- CsTl3Cl6 in P21/c: r²SCAN+rVV10 E_form -1.35 eV per atom
- B2 Hf3 in P4/mbm, #127: optB88-vdW (remark: doubtful: it includes the strain energy of another functional's geometry) E_form -0.55 eV per atom
- (NH4)2C6O8N6 in C2/m, #12: r²SCAN+rVV10 E_form -0.23 eV per atom
- Ba4 Cl1 H1 N2 in R-3m, #166: r²SCAN+rVV10 E_form -1.19 eV per atom
- Se3 Si2 Te1 Y6 in C2/m, #12: r²SCAN+rVV10 E_form -1.66 eV per atom
- Au4 Si1 Tl2 in C2/m, #12: r2SCAN meta-GGA E_form -0.08 eV per atom
- Cd1 Cu2 Se4 Si1 in I-42m, #121: r2SCAN meta-GGA E_form -0.47 eV per atom
- Ag4 Ca1 In2 Zn1 in R-3m, #166: r2SCAN meta-GGA E_form -0.14 eV per atom
- V3NiSb5 in P1: r²SCAN+rVV10 E_form -0.22 eV per atom
- Ba16 Ge1 O32 Sn7 in C2/m, #12: r²SCANh E_form -2.60 eV per atom
- Cs1 F1 Se2 Zr1 in P21/m, #11: r²SCAN+rVV10 E_form -2.27 eV per atom
- LaIrAl5 in P4/mmm: vdW-DF E_form -0.64 eV per atom
- Y2AuAg3 in P4mm: DFT (PBEsol) E_form -0.49 eV per atom
- gamma-TiAl in P4/mmm: RPBE E_form -0.40 eV per atom; vs experiment: formation enthalpy = -72.7 kJ/mol
- H2 Mo2 N1 in Fdd2, #43: r2SCAN meta-GGA E_form 0.02 eV per atom
- HfPtAl in P-62c: r2SCAN meta-GGA E_form -1.12 eV per atom
- C17H13ClCuN2O6 in P-1, #2: r²SCAN+rVV10 E_form -0.12 eV per atom
- Zr2TiN3 in Immm: r2SCAN meta-GGA E_form -1.89 eV per atom
- Co2 Si2 Tm1 in I4/mmm, #139: r2SCAN meta-GGA E_form -0.78 eV per atom
- ordered Ti4Zn0.5Cd0.5 in Cmmm, #65: DFT (PBEsol) (remark: doubtful: it relaxed to a cell whose proportions differ from the given one's by over 8%) E_form -0.04 eV per atom
- Al3 As4 Ga5 P4 in P-1, #2: DFT (PBEsol) E_form -0.12 eV per atom
- As2 Fe1 Ni1 Ti2 in I-42d, #122: r2SCAN meta-GGA E_form -0.77 eV per atom
- Ag2 In1 La4 Zn1 in R-3m, #166: DFT (PBEsol) E_form -0.30 eV per atom
- Mg1 Ni2 O3 in C2/m, #12: GAM (remark: doubtful: it includes the strain energy of another functional's geometry) E_form -0.93 eV per atom
- Cd1 F8 Hg2 Sr1 in I-4m2, #119: r2SCAN meta-GGA E_form -2.48 eV per atom
- Cd5 S1 Se3 Te1 in P1, #1: HSE06 hybrid DFT E_form -0.73 eV per atom
- Er1 K2 Nd1 Te4 in P2/m, #10: r²SCAN+rVV10 E_form -1.65 eV per atom
- Li5YO4 in P2/m: r2SCAN meta-GGA E_form -2.42 eV per atom
- Pa2 Se5 in C2/c, #15: r²SCAN+rVV10 E_form -1.50 eV per atom
- potassium trihydrogen selenite in Pbcn, #60: revTPSS E_form -0.96 eV per atom; vs experiment: formation enthalpy = -1329.1 kJ/mol (polycrystal, 298.15 K, solution calorimetry)
- C4 Ce8 O3 in C2/m, #12: r2SCAN meta-GGA E_form -1.44 eV per atom
- C17H10ClF4N3 in P-1, #2: r²SCAN+rVV10 E_form -0.19 eV per atom